compound	volume of the unit cell (measured) [Å³]
Sc2Re3Si4 (Zr5Si4 type, P41212, 36 atoms per cell)	541.5
Co(OH)2 (CdI2 type (C6), P-3m1, 5 atoms per cell)	40.38
Pt (Fm-3m, 4 atoms per cell)	60.7
La6Ni6P17 (I-43m, Z = 2, X-ray diffraction)	1052
LaN (NaCl type, Fm-3m, 8 atoms per cell)	148.9
LiZnGe (P-6m2, 9 atoms per cell, single crystal, single-crystal X-ray diffraction)	148.4
Ce2Si7 (Cmmm, 18 atoms per cell)	317
H3C3S2N2 (C2/c, 80 atoms per cell, 293 K, diffraction)	1072
MgO (Fm-3m, 8 atoms per cell, diffraction)	74.73
Co2TiO4 (spinel, Fd-3m, 56 atoms per cell)	599.1
Ba3NiIr2O9 (P63/mmc, Z = 2, single crystal, 301 K, single-crystal X-ray diffraction)	411.6
C6H3O2NCl2 (P-1, Z = 2, 150 K, diffraction)	362.2